Computed values

* C13H13NO2S in P21: r2SCAN+rVV10 mean atomic volume 9.4 A^3/atom
* Cl5MoORb2 in I4mm: r2SCAN+U+rVV10 mean atomic volume 26.2 A^3/atom
* Cs2SnF6 (cesium hexafluorostannate(IV)) in P-3m1: revPBE0+SOC mean atomic volume 21.9 A^3/atom
* S2ScSr in R-3m: DFT-PBEsol mean atomic volume 21.0 A^3/atom
* ordered CsCuClI0.5Br0.5 in Amm2: MACE-MPA-0 (machine-learned potential) mean atomic volume 33.6 A^3/atom
* Heusler-type trimanganese silicide, -1% axial strain in the [111] direction: DFT-PBEsol (remark: doubtful) mean atomic volume 10.7 A^3/atom [measured: unstrained Mn3Si (Fm-3m): volume 11.67 Å³/atom (diffraction)]
* CrCuS4Ta in Imma: DFT (r2SCAN) mean atomic volume 17.7 A^3/atom
* TiSe2 (titanium(IV) selenide) in Pnma: SevenNet-l3i5 (machine-learned potential) (remark: doubtful: it relaxed to a cell whose proportions differ from the given one's by over 8%) mean atomic volume 19.7 A^3/atom [measured: TiSe2 (P-3m1): volume 21.80 Å³/atom (diffraction)]
* B4Ca2Co3Ir2 in Fmmm: DFT (r2SCAN) mean atomic volume 12.2 A^3/atom
* AsCHf2 in R3m: hybrid DFT (HSE06) mean atomic volume 15.8 A^3/atom
* CuMoFe2Pt4 in P4/mmm, +0.75% biaxial strain in the (001) plane: DFT-PBEsol mean atomic volume 13.8 A^3/atom
* Fe2NiPt in Pmmm: DFT (r2SCAN) mean atomic volume 12.6 A^3/atom